First-principles data

At the r2SCAN+U level, Cu$_3$NiO$_6$ (copper nickel oxide) (Cmmm, orthorhombic) shows a magnetisation of 0.25 T and a spin polarisation at Fermi level of 28 %.

At the r2SCAN+U level, NiCr$_2$Ti$_3$(PO$_4$)$_6$ (P1, triclinic) shows a magnetisation of 0.26 T.

According to r2SCAN, intermetallic FeNi$_2$ (Immm, orthorhombic) has a magnetisation of 1.50 T and a spin polarisation at Fermi level of -55 %. In experiments on FeNi2 (alloy, Fm-3m), the saturation moment per atom is 1.444 μB (2 K, SQUID).

According to r2SCAN, Sr$_2$GdTaO$_6$ (strontium gadolinium tantalum oxide) (P2$_1$/c, monoclinic) has a magnetisation of 0.57 T.

At the r2SCAN level, YCoCuGe$_2$ (yttrium cobalt copper germanide) (I-4m2, tetragonal) shows a magnetisation of 0.23 T and a spin polarisation at Fermi level of -9 %.

At the r2SCAN+rVV10 level, BaPuS$_3$ (barium plutonium sulfide) (Pnma, orthorhombic) shows a magnetisation of 0.34 T.

At the r2SCAN level, Ba4Th3PuN8 (R-3m) shows a magnetisation of 0.15 T.

At the r2SCAN+rVV10 level, intermetallic Y$_5$CuBi$_3$ (P-62m, hexagonal) shows a magnetisation of 0.11 T and a spin polarisation at Fermi level of 19 %.

At the r2SCAN level, intermetallic CrNi$_2$Pt (P4/mmm, tetragonal) shows a magnetisation of 0.52 T and a spin polarisation at Fermi level of 85 %.

According to r2SCAN, Eu$_3$(BO$_3$)$_2$ (C2/c, monoclinic) has a magnetisation of 1.65 T.

According to r2SCAN+rVV10, BiCu2Br6 (C2/m) has a magnetisation of 0.043 T and a spin polarisation at Fermi level of -98 %.

At the r2SCAN+U level, MnWMoO$_6$ (manganese tungsten molybdenum oxide) (Pc, monoclinic) shows a magnetisation of 0.34 T.